Computed values

Sr2PdAl6 (space group P-3m1) / r²SCAN / states at the Fermi level 0.42 per eV per atom
CaSnP$_{2}$O$_{8}$ (space group C2/c) / r²SCAN / electron Frohlich coupling 3.17 / electron polaron binding 193 meV / electron polaron mass 1.4 m_e / hole Frohlich coupling 5.87 / mean longitudinal polar phonon 58 meV
ReTeSeCl$_{4}$ (space group I$\bar{4}$) / r2SCAN+rVV10 / band centre from the valence band top (filled shells, Se 4p) -3.34 eV / electrons per atom (filled shells, Cl 3p) 5.4 / band centre from the valence band top (filled shells, Cl 3p) -2.43 eV
Na2PbMnBr8 (space group P2/m) / r2SCAN+U+rVV10 / magnetisation 0.11 T / spin polarisation at Fermi level 11 %
Cr$_{3}$Na$_{2}$Cl$_{8}$ (space group C2/m) / HSE / sizes of the largest moments within atomic spheres (Cr) 3.46 μB
Sr2SnGeN (space group P21/m) / r2SCAN+rVV10 / field gradient Vzz (N) 3.52 ×10²¹ V/m² / field gradient's asymmetry (N) 0.40 / quadrupole coupling size (N) 1.74 MHz / highest NQR line (N) 1.48 MHz
As$_{2}$Se$_{3}$ (space group C2/m) / HSE / calculated least direct gap 1.14 eV / calculated band gap with spin-orbit coupling 1.04 eV [observed: As2Se3 (P21/c): band gap = 1.99 eV (an indirect gap, at 10 K, by electroabsorption, on a single crystal); As2Se3 (phase not stated): smallest direct gap = 2.2 eV (single crystal, optical absorption and photoconduction)]
Tl2BiAuCl6 (space group P1) / r2SCAN+rVV10 / electron density of states mass 0.76 m_e / effective density of conduction states at 300 K 1.7e+19 per cm³ / distance to the next conduction band 1.04 eV / hole mass 1.0 m_e / hole density of states mass 1.8 m_e / effective density of valence states at 300 K 6e+19 per cm³
Sr2Cu3O4Br2 (space group I4/mmm), at 600 K / r²SCAN / lattice thermal conductivity 1.9 W/(m K) / isotopically pure lattice thermal conductivity 1.9 W/(m K) / lattice thermal conductivity in 100 nm grains 1.7 W/(m K) / lattice thermal diffusivity 0.85 mm²/s / isochoric heat capacity 2.17 MJ/(m³ K) / heat capacity weighted anharmonic linewidth percent of frequency 6.4
Fe$_{9}$W$_{2}$Zr (space group R$\bar{3}$m) / r²SCAN / calculated band gap 0.0 eV
NbAm$_{2}$KO$_{6}$ (space group C2/m) / r2SCAN shifted to the HSE06 gap / refractive index at 589 nm (at 45° from c) 2.05 / refractive index at 589 nm (at 29° from a) 2.07 / refractive index at 589 nm (along b) 2.08
CuNi$_{6}$Sc$_{12}$ (space group Im$\bar{3}$) / r²SCAN / plasma frequency 1.40 eV / rms Fermi velocity 1.20 ×10⁵ m/s / resistivity times mean free path 33.1 ×10⁻¹⁶ Ω m² / spin polarisation of current -34 %
famatinite In$_{0.25}$Ga$_{0.75}$As(102) surface / r2SCAN+rVV10 / surface energy 0.8 J/m2
amorphous Si53B36Zr11 oxide / r2SCAN+rVV10 (remark: a learned potential made the glass) / density 2.482 g/cm³ / Young's modulus 53.354 GPa / mean coordination of the cations 3.816 / mean bond length 1.613 Å / formation energy -2.886 eV/atom
C$_{5}$H$_{4}$CaN$_{2}$O$_{5}$ (space group P2$_{1}$/c) / r2SCAN+rVV10 / elastic constant (C46) 9.1 GPa
Y2MnFe (space group R3m) / r2SCAN with spin–orbit coupling / spin magnetisation 0.06 T